| crystal | space group | system | observed | theory | remark | result |
|---|---|---|---|---|---|---|
| TaRh3 | R-3m | (0001) surface, 11.0 Å film | - | HSE | - | work function φ 4.66 eV |
| CsBi5S8 | C2/m | - | - | r²SCAN+rVV10 | - | stiffness coefficient c46 7.6 GPa |
| C18H14Cl2N2Zn | P-1 | - | - | r²SCAN+rVV10 | - | me* 11.00 mₑ |
| Ca4PdAu | P4/mmm | - | - | r²SCAN | - | electron occupation of the 4d subshell per palladium atom 9.7; occupied Pd 4d band centre relative to EF -3.10 eV; electron occupation of the 5d subshell per gold atom 9.9; occupied Au 5d band centre relative to EF -5.05 eV |
| a-La0.59Hf0.29Al0.12O1.65 | - | - | - | r²SCAN+rVV10 | a learned potential made the glass; this method failed its lab check; its conductivities tend to be low | Allen–Feldman thermal conductivity κAF at room temperature 0.739 W/(m·K); coefficient of thermal diffusivity at room temperature 0.334 mm²/s |
| BaGeB2Se6 | P1 | - | - | r²SCAN shifted to the HSE06 gap | - | energy at which direct absorption first reaches 1 per micrometre 2.89 eV; computed blueshift of the absorption onset from the bandgap 0.22 eV; energy at which direct absorption first reaches 10 per micrometre 2.97 eV; direct absorption coefficient at 589 nm 0.00 per μm; maximum theoretical PV efficiency for a 0.5-micrometer-thick absorber (direct absorption only) 5.4 % |
| 3C-SiC | F-43m | +1% biaxial strain in the (111) plane | unstrained SiC (3C (zinc blende), F-43m): highest zone-centre phonon 797.5 cm⁻¹ (292 K, FTIR reflectance) | GFN1-xTB (tight binding) | without LO-TO splitting | highest-frequency Γ mode without LO–TO splitting 681 1/cm |
| IrCu | C2/m | - | - | GGA-PBEsol | - | density of electronic states g(E) within roughly 0.2 eV on either side of the Fermi level 1.083 states/eV per atom; arithmetic mean of the Voigt and Reuss shear moduli 95.96 GPa; modulus of elasticity (Hill average) 255.8 GPa; Poisson's ratio (Voigt–Reuss–Hill average) 0.333; polycrystalline longitudinal sound velocity 4.834 km/s; polycrystalline transverse sound velocity 2.418 km/s |
| RbAlTiO4 | Pna2_1 | - | - | r²SCAN | - | electric field gradient (EFG) Vzz at rubidium nuclei 4.14 ×10²¹ V/m²; quadrupole asymmetry parameter for rubidium 0.12; Rb NQCC (absolute value) 13.4 MHz; Rb NQR frequency ν_NQR (highest line) 6.70 MHz; electric field gradient (EFG) Vzz at aluminum nuclei -0.42 ×10²¹ V/m²; quadrupole asymmetry parameter for aluminum 0.71 |
| CrP2Se6 | R3 | calculated at 600 K | - | r²SCAN+rVV10 | - | third-order force as a percentage of the second-order force for classical thermal displacements 27; Γ_4ph as a percentage of Γ_total for heat-carrying phonons 11; percentage contribution of tunneling to thermal conductivity 6 |
| ScHfGa2 | Amm2 | - | - | r²SCAN | - | 450 nm reflectance 34 %; 550 nm reflectance 46 %; 633 nm reflectance 47 %; 650 nm reflectance 48 % |
| CaFeO2Cl(001) | C2/m | outermost layer Cl, subsurface Ca | - | r²SCAN+U | - | average surface stress (fxx + fyy)/2 (positive in tension) 0.8 N/m |
| Ba2LaMoO6 | C2/m | - | - | r²SCAN+U | - | spacing between the uppermost valence band and the next one of like spin 1.60 eV |
| AgAlSiTe4 | I-4 | - | - | r²SCAN | - | volume 31.1 Å³/atom |
| MgMnSe2 | P-4m2 | - | - | evGW@r²SCAN | - | computed energy band gap 3.16 eV |
| Ag6ZnGa | P-6m2 | - | - | SOGGA11 | - | volume 17.9 Å³/atom |
| Ga4As3Bi | P-43m | Sn_Bi center, 1/4 substitution | - | r²SCAN+SOC | doubtful | substitution energy 0.24 eV |
| Mg6RhZn | I4/mmm | - | - | r²SCAN | - | maximum ρλ over the transport axes 20.6 ×10⁻¹⁶ Ω m² |
| Pr2SiO4(CN2) | P-1 | - | - | r²SCAN | - | electron effective mass along a direction 19° from [100] 1.1 mₑ; electron effective mass at 21° from [1−1−1] 1.6 mₑ; electron effective mass at 20° from [01−1] 2.4 mₑ |
| Hf3TiBi2P2 | P3m1 | - | - | r²SCAN | - | computed energy band gap 0.00 eV |
| tetragonal ZnV2O4 | - | Ru_V center, 1/8 substitution | - | r²SCAN | doubtful: the cells may be in different spin or electronic states, so their differences needn't come from the stated change | substitution energy 3.88 eV |
| Cu4ScSe4 | I-42m | - | - | r²SCAN | - | average Bader charge of Cu 0.38 e; average Bader charge of Sc 1.62 e; average Bader charge of Se -0.78 e |
| YSc3O6(111) | Ia-3 | outermost layer 3 O, subsurface 6 O, from the bulk band edges | - | HSE | - | surface electron affinity χ 1.73 eV |
| CaLi2SiSTe3 | Cm | - | - | mBEEF | doubtful: it relaxed to a cell whose proportions differ from the given one's by over 8% | volume 27.3 Å³/atom |
| V5Ge2Si | I4/mcm | - | - | r²SCAN | - | stiffness coefficient c11 350 GPa; stiffness coefficient c12 67.3 GPa; stiffness coefficient c13 57.1 GPa; stiffness coefficient c33 315 GPa; stiffness coefficient c44 101 GPa; stiffness coefficient c66 123 GPa |
| LiMnTiO4 | C2/c | - | - | r²SCAN+U | - | strongest IR peak position 374 1/cm; maximum IR mode intensity 2132 km/mol per formula unit; volume-normalized sum of all IR mode intensities 99.00 km/mol per Å³; strength of the most intense infrared absorption line normalised to the summed strength of all lines 29 %; highest Γ-point phonon frequency without LO–TO splitting 653 1/cm |
| Sc2FeRu3 | R-3m | - | - | r²SCAN | metallic, and in good metals electrons carry most of the heat | B/G 3.32; longitudinal sound velocity vL 5.63 km/s; transverse sound velocity 2.61 km/s; average sound speed v_avg 2.94 km/s; θ_Debye 349 K; minimum lattice thermal conductivity 0.96 W/(m·K) |
| CeSnBr6 | C2/m | - | - | r²SCAN+rVV10 | - | effective mass of holes in the [101] direction 0.67 mₑ; effective mass of holes in the [10−1] direction 1.2 mₑ; b-axis hole effective mass 8.0 mₑ |
| LaY2Bi3 | P-3m1 | - | - | r²SCAN+rVV10 | - | Fermi-level density of states g(EF) in the presence of SOC 0.16 per eV per atom |
| wurtzite InSb | - | - | InSb (zincblende, F-43m): highest zone-centre phonon 179.6 cm⁻¹ (300 K, polarized micro-Raman) | rev-vdW-DF2 | without LO-TO splitting | highest-frequency Γ mode without LO–TO splitting 169 1/cm |
| BaEu2PtO5 | P-4b2 | calculated at 300 K | - | r²SCAN | - | intragrain lattice thermal conductivity along a for a grain size of 100 nm 1.7 W/(m·K); intragranular κ_lat along the b axis (grain size 100 nm) 1.7 W/(m·K); κL ∥ c (within one 100 nm grain) 2.2 W/(m·K) |
| AgCSO3F3 | R-3 | - | - | r²SCAN+rVV10 shifted to the HSE06 gap | - | energy at which direct absorption first reaches 1 per micrometre 5.61 eV; computed blueshift of the absorption onset from the bandgap 0.89 eV; energy at which direct absorption first reaches 10 per micrometre 7.00 eV; direct absorption coefficient at 589 nm 0.00 per μm; maximum theoretical PV efficiency for a 0.5-micrometer-thick absorber (direct absorption only) 0.0 % |